Computed values

| compound | symmetry | system | expt. | theory | remark | result |
|---|---|---|---|---|---|---|
| HfTiBi₄ intermetallic | I422 | - | - | r²SCAN+rVV10 | - | average Bader volume per Hf atom 16.7 Å^3; average Bader volume per Ti atom 13.3 Å^3; average Bader volume per Bi atom 29.9 Å^3 |
| ilmenite TiSnO₃ | - | hole-type charge carriers | - | r²SCAN with spin–orbit coupling | - | peak thermoelectric power factor per relaxation time at room temperature 2.8 ×10¹⁰ W/(m K² s); peak thermoelectric power factor per relaxation time at 600 K 7.7 ×10¹⁰ W/(m K² s); peak thermoelectric power factor per relaxation time at 900 K 14 ×10¹⁰ W/(m K² s) |
| CoNi₆Sn intermetallic | P6̄m2 | - | - | r²SCAN | - | ħω_p (intraband, unscreened) 4.21 eV; minimum principal-axis bare plasma energy ħω_p,min 3.84 eV; lowest plasmon energy ħω_pl 13.63 eV; plasmonic figure of merit −ε′/ε″ at 633 nm 0.51; solar-weighted absorptance of an optically thick sample 32 %; visible light transmittance of a 10 nm film 22 % |
| Ca₆SbO₈ | Fm3̄m | - | - | r²SCAN | - | ħω_p (intraband, unscreened) 1.87 eV; lowest plasmon energy ħω_pl 0.93 eV; threshold photon energy ħω_ib for interband absorption 2.13 eV; extent of the optically clear region above the plasmon energy 1.20 eV; solar-weighted absorptance of an optically thick sample 85 %; visible light transmittance of a 10 nm film 86 % |
| scandium gallium telluride (Sc₂GaTe) | P2₁/m | (001) face | - | the study of adsorption in HSE06 (starting from r²SCAN's structures) | - | HSE06 ΔE_ads(O) -2.23 eV |
| sinnerite (Cu₆As₄S₉) | - | Cu-site vacancy, site 1a at 0 0 0 | - | r²SCAN with HSE06 band edges | - | acceptor ionization energy (−1/0) 0.04 eV; (−1/0) defect level below the bottom of the conduction band 1.07 eV |
| Pb2VO2F5 | P-1 | - | - | HSE06 | - | electronic contribution to the dielectric constant 3.45; optical index n 1.86; birefringence Δn 0.145; R (below Eg) 0.090; αe 15.5 Å³ per formula unit |
| Ti3TaO8 | P2 | (111) surface, ending in O over O and O | - | r²SCAN | - | vacuum work function 4.25 eV |
| rutile SnO₂ | P4₂/mnm | substitutional Al on the Sn site neighboring substitutional Ga on the Sn site | - | PBE0 | - | binding energy (positive if bound) for Al_Sn× + Ga_Sn′ → (Al_Sn–Ga_Sn)′ 0.38 eV; binding energy (positive if bound) for Al_Sn′ + Ga_Sn′ → (Al_Sn–Ga_Sn)′′ -0.40 eV |
| SrIn₅ intermetallic | Cmmm | - | - | MACE-MPA-0 (machine-learned potential) | - | V/N 28.4 Å3/atom |
| URu₂Zn₂₀ intermetallic | Fd3̄m | - | band gap = 0 eV (a metal, no gap) | r²SCAN | - | theoretical Eg^SOC 0.00 eV |
| lanthanum rhodium arsenide (LaRhAs) | P6₃/mmc | - | - | SevenNet-l3i5 (machine-learned potential) | - | softest optical mode frequency at q = 0 (negative if unstable) 56.78 cm^-1 |
| MgZn2N2 | P-3m1 | - | - | r²SCAN | - | Fröhlich-model mass m* of valence-band holes 0.90 m_0; Fröhlich effective mass for electrons 0.11 m_0 |
| C₂H₂Cl₂N₂PbS₂ | P2₁2₁2₁ | - | - | r²SCAN+rVV10 | - | electron effective mass along the c axis 3.4 m_0; electron effective mass me* along the b direction 8.6 m_0; electron effective mass along the a axis 9.9 m_0 |
| C6H4CrErNO6 | P212121 | - | - | r²SCAN+rVV10 | - | C11 85.7 GPa; C12 22.1 GPa; C13 27.4 GPa; C22 83.6 GPa; C23 28.5 GPa; C33 137 GPa |
| Hf₃Mn₃Ge₂Si | P6̄2m | - | - | r²SCAN | - | ħω_p (intraband, unscreened) 2.15 eV; minimum principal-axis bare plasma energy ħω_p,min 1.55 eV; lowest plasmon energy ħω_pl 18.55 eV; solar-weighted absorptance of an optically thick sample 48 %; visible light transmittance of a 10 nm film 24 %; width of the hyperbolic region 0.00 eV |
| Cs3TbF6 | Fm-3m | (110) surface, ending in 2 F over Cs3TbF2 | - | r²SCAN | - | outward shift δz of outer F atoms with respect to mid-slab -0.55 Å |
| radium antimonide (RaSb) | P6̄2m | - | - | r²SCAN+rVV10 | - | hull distance 13 meV per atom; cohesive energy 3.32 eV/atom; mass per unit volume 6.22 g/cm3; formation enthalpy with spin-orbit coupling -1.089 eV/atom |
| lithium neodymium titanium oxide (LiNdTi₂O₆) | Pmc2₁ | (100) face, terminated by a half layer of LiO over O | - | r²SCAN | 4f levels left out | occupied surface-state level above the bulk VBM 0.26 eV; mean of the two principal surface stresses (tension positive) 1.3 N/m |
| α-AuO₂F₆ | - | at 3 GPa | - | rVV10 | - | softest optical mode frequency at q = 0 (negative if unstable) 122.1 cm^-1 |
| YbPb₃ intermetallic | - | slab model of the (111) surface, about 8 Å thick | - | GGA-PBEsol | - | a 6.807 Å; mean nearest-neighbour (NN) spacing 3.328 Å; vertical distance between the top and bottom atoms 5.645 Å |
| hexagonal ZrP | P63/mmc | dilute Mn solute | - | r²SCAN | it replaces Zr | ΔH_sol at saturation 0.47 eV; volume change ΔV -1.9 Å³ per solute atom; magnetic moment of the solute atom 4.1 μB |
| CoAuSe2 | P21/m | - | - | r²SCAN | - | density of electronic states at εF 0.047 per eV per atom |
| CdGeP₂ chalcopyrite | - | - | - | GGA-PBEsol | - | softest optical mode frequency at q = 0 (negative if unstable) 60.14 cm^-1 |
| In₈Ge₇O₂₄(CO₄) | Cm | - | - | r²SCAN | - | mass per unit volume 5.69 g/cm3; decomposition energy (negative if stable) 47 meV per atom; cohesive energy 4.77 eV/atom |
| sodium strontium lanthanum selenide (NaSr₂LaSe₄) | P2/m | -1% biaxial strain in the (001) plane | - | vdW-DF | - | total energy per atom referenced to zero strain 1.367 meV per atom; average of the two in-plane principal stresses (tension taken as positive) -0.722 GPa |
| Zr5Sn3S | P63/mcm | (11-22) surface | - | the study of adsorption in HSE06 (starting from r²SCAN's structures) | - | HSE06 ΔE_ads(H) -1.22 eV |
| Ni7AlAs2 | I4/mmm | - | - | r²SCAN | - | volume-normalised absorption cross-section of a small spherical particle in water over 400–700 nm 21 μm²/μm³; volume-normalised absorption cross-section of a small spherical particle in water over 700–1350 nm 3.7 μm²/μm³ |
| CaLaCo2 | Amm2 | - | - | r²SCAN | - | volume scaling exponent of the magnetic moment 0.96; modulus of hydrostatic compression 35.0 GPa |
| barium bismuth oxide (BaBi₂O₆) | P3̄1m | - | - | r²SCAN | - | Fröhlich-model mass m* of valence-band holes 4.1 m_0; Fröhlich effective mass for electrons 0.47 m_0 |
| SnTeSe | Pnma | - | - | r²SCAN+rVV10 | - | wavelength at the reflectance minimum 510 nm; reflectance R(λ_dip) 41 % |
| strontium rhodium palladium antimonide (Sr₂RhPd₄Sb₃) | P4̄m2 | - | - | r²SCAN | - | zz component of the Sr electric-field-gradient tensor in its principal axis system -1.26 ×10²¹ V/m²; (Vxx − Vyy)/Vzz at the Sr site 0.59; modulus of the strontium nuclear quadrupole coupling e²Qq/h 9.27 MHz; highest ν_NQR(Sr) 1.50 MHz; zz component of the Rh electric-field-gradient tensor in its principal axis system -0.68 ×10²¹ V/m²; (Vxx − Vyy)/Vzz at the Rh site 0.00 |